DFT results

1. tetragonal Ba-Ag-In-Pb compound Ba₂Ag₄InPb₃ (P4̄m2): vdW-DF-cx near-Fermi-level density of states (DOS, window half-width ≈ 0.2 eV) 0.519 states/eV per atom
2. orthorhombic Sb₂Se₃ (Pnma), V_Sb, site 4c at 0.03 0.25 0.17: hybrid DFT (HSE06) (remark: further charges may be stable) (+1/−3) level relative to the valence band maximum 0.69 eV, (+1/−3) level's depth below the conduction band minimum 0.76 eV
3. orthorhombic La-Cu-Al compound LaCuAl₄ (Cmcm): DFT (r2SCAN) number of electrons in occupied 3p states per Al atom 2.1, band center ε_3p − E_F of occupied Al states -3.46 eV
4. alpha-GaPO₄ (P3₁21): DFT (r2SCAN) G-modulus 29.4 GPa, modulus of elasticity in tension 71.3 GPa, Poisson coefficient 0.21, density 3.55 g/cc, K 40.7 GPa, universal anisotropy index A^U 0.48; vs experimental value: density = 3.57 g/cm³ (α-quartz homeotype, single crystal, 298 K)
5. trigonal WSeS (P3̄m1): GW (G0W0@r2SCAN) calculated E_g 1.38 eV; vs experimental value: WSeS (P3m1): optical gap = 1.9 eV (film, 1 layer, 0 K, photoluminescence)
6. tetragonal Ni-Rh-Ir compound NiRhIr (I4mm): DFT (r2SCAN) plasma frequency ω_p 7.56 eV, rms band velocity at the Fermi level 4.88 ×10⁵ m/s, figure of merit ρ_0λ 4.42 ×10⁻¹⁶ Ω m², minimum plasma frequency 7.41 eV, maximum plasma energy ħω_p 7.63 eV, product of bulk resistivity and mean free path (ρ_0λ) along the optimal axis 4.27 ×10⁻¹⁶ Ω m²
7. bilayer Bi4Te3Se3: r2SCAN+rVV10 (remark: this method failed a lab check: work of separation) separation energy per unit area 0.286 J m-2
8. monoclinic Mn₂Si₂O₇ (C2/m): r2SCAN+U shifted to the HSE06 gap refractive index extrapolated to infinite wavelength 1.88, ε_∞ 3.53, refractive index at a wavelength of 589 nm 1.93, Δn(λ → ∞) 0.232, Δn(589 nm) 0.266, constringence 21